Calculated properties

Compound & Space group & System & Method & Result & measured \\
\hline
monoclinic Cu$_2$O$_2$F & C2/c, no. 15 & - & DFT (r2SCAN) & field gradient Vzz (Cu) -10.4 ×10²¹ V/m²; field gradient's asymmetry (Cu) 0.28; quadrupole coupling size (Cu) 55.2 MHz; highest NQR line (Cu) 28.0 MHz; field gradient Vzz (O) -12.4 ×10²¹ V/m²; field gradient's asymmetry (O) 0.34 & - \\
ilmenite magnesium titanium trioxide & - & - & MS1 & volume 10.3 Å³ per atom & volume = 10.25 Å³/atom (diffraction) \\
monoclinic Ag$_2$Zn$_4$Al$_3$ & C2/m, no. 12 & - & DFT (r2SCAN) & bulk modulus 90 GPa & - \\
tetragonal NbV$_4$Mn$_5$ & P4/mmm, no. 123 & - & PET-OMat-S (machine-learned potential) & formation energy -0.25 eV per atom & - \\
monoclinic PdSe$_2$O$_5$ & C2/c, no. 15 & - & r2SCAN+rVV10 & bulk over shear modulus 1.57; longitudinal sound speed 3.25 km/s; transverse sound speed 1.91 km/s; mean sound speed 2.12 km/s; Debye temperature 259 K; minimum lattice thermal conductivity 0.67 W/(m K) & - \\
tetragonal BaSr$_4$Te$_5$ & I4/mmm, no. 139 & p-type conduction & r2SCAN + SOC & Seebeck coefficient at 600 K (doping 1e+18 per cm³) 562 μV/K; Seebeck coefficient at 600 K (doping 1e+19 per cm³) 365 μV/K; Seebeck coefficient at 600 K (doping 1e+20 per cm³) 180 μV/K; Seebeck coefficient at 600 K (doping 1e+21 per cm³) 56 μV/K & - \\
cubic Ti$_2$CoPb & F-43m, no. 216 & lattice fixed to that of Ti$_2$CoAl & SevenNet-0 (machine-learned potential) & lowest optical phonon at the zone centre (negative if imaginary) 128.0 cm⁻¹ & - \\
monoclinic CuCdAlSe$_3$ & Cm, no. 8 & lattice fixed to that of CuCdAlS$_3$ & GW (G0W0@HSE06) & calculated band gap 2.01 eV & - \\
monoclinic TeSeO$_4$ & Cc, no. 9 & substitutional antimony impurity at the tellurium site & hybrid DFT (HSE06) & transition level above valence band (+1/-1) 1.42 eV; transition level below conduction band (+1/-1) 2.77 eV & - \\
La9In3C2 & P-3m1 & - & DFT (r2SCAN) & magnetic moment 0.09 μB per atom & - \\
Mg(0001) covered by NdSe(100) & - & - & r2SCAN+rVV10 & work of separation 0.892 J/m²; shortest distance across 2.89 Å; contact potential -1.34 eV & - \\
orthorhombic Si$_4$ON$_4$H$_2$ & Cmc2$_1$, no. 36 & - & hybrid DFT (HSE06) & calculated band gap 6.39 eV & - \\